Calculated properties

2H-SnS2 (P-3m1), -3% uniaxial strain along [11-20], other dimensions held
functional: PBE+D3(BJ)
static relative permittivity: 15.5
measured: unstrained SnS2 (P-3m1): static permittivity 17.8 (in the basal plane, infrared reflectivity)

SiGe$_2$N$_4$ (I$\bar{4}$2d), -0.5% biaxial strain parallel to (001)
functional: DFT (PBEsol)
static relative permittivity: 11.1

potassium platinum selenide K$_2$PtSe$_2$ (Immm)
functional: DFT (r2SCAN)
static relative permittivity: 9.0

SnSi3C4 (P-43m)
functional: DFT (PBEsol)
static relative permittivity: 11.6

Hf$_2$SnGeO$_8$ (Immm)
functional: DFT (PBEsol)
static relative permittivity: 18.8

zirconium hafnium oxide ZrHfO$_4$ (Pmmn)
functional: DFT (LDA)
static relative permittivity: 42.8
measured: Hf0.5Zr0.5O2 (alloy, mixed orthorhombic/tetragonal): static permittivity 61 (298 K, 10 nm ALD film, oxygen-deficient (0.1 s ozone dose), 1 kHz, zero bias, small-signal capacitance)

KSr$_2$IO$_6$ (R$\bar{3}$)
functional: r2SCAN+rVV10
static relative permittivity: 9.9

boron nitride (F$\bar{4}$3m)
functional: DFT (PBEsol)
static relative permittivity: 6.8
measured: static permittivity 7.1 (300 K, infrared reflectivity)